Computed values

Task: estimate the r2SCAN result for SrAl4O6 (P-31c).
Answer: calculated band gap Eg 3.39 eV

Task: estimate the r2SCAN+rVV10 result for YHBr₃ (P2/c, no. 13).
Answer: calculated band gap Eg 4.37 eV

Q: What does LDA give for Ge₄Sb₂S₇ (R-3m, no. 166)?
A: The calculated band gap Eg is 0.29 eV.

Task: estimate the HSE06 result for TlAg₃VSe₄ (P-43m, no. 215).
Answer: calculated band gap Eg 1.24 eV

Task: estimate the GW (G0W0 from r2SCAN) result for Zn₃V₂O₈ (Cmce, no. 64).
Answer: calculated band gap Eg 4.71 eV
Experimentally, it has a band gap of 2.96 eV (powder, UV-vis absorption edge with integrating sphere).

Task: estimate the LDA result for BiS₂ (C2/m, no. 12).
Answer: calculated band gap Eg 0.98 eV
Experiment gives it an optical gap of 1.1 eV (at an unstated temperature, by UV-Vis-NIR spectroscopy).

Q: What does HSE06 give for Y₆P₂TeSe₃ (C2/m, no. 12)?
A: The calculated band gap Eg is 0.00 eV.

Task: estimate the HSE06 result for CaZrN2 (R-3m).
Answer: calculated band gap Eg 1.40 eV

Q: What does HSEsol give for Hg₇Zn₂₄GeSe₃₂ (Cm, no. 8)?
A: The calculated band gap Eg is 1.11 eV.

Task: estimate the DD-r2SCANH result for TlGaCl₆ (C2, no. 5).
Answer: calculated band gap Eg 4.83 eV

Q: What does r2SCAN give for V2Co3Ga (Cmmm)?
A: The calculated band gap Eg is 0.00 eV.

Task: estimate the r2SCAN result for TiCoPtCu (Pmmm, no. 47).
Answer: calculated band gap Eg 0.00 eV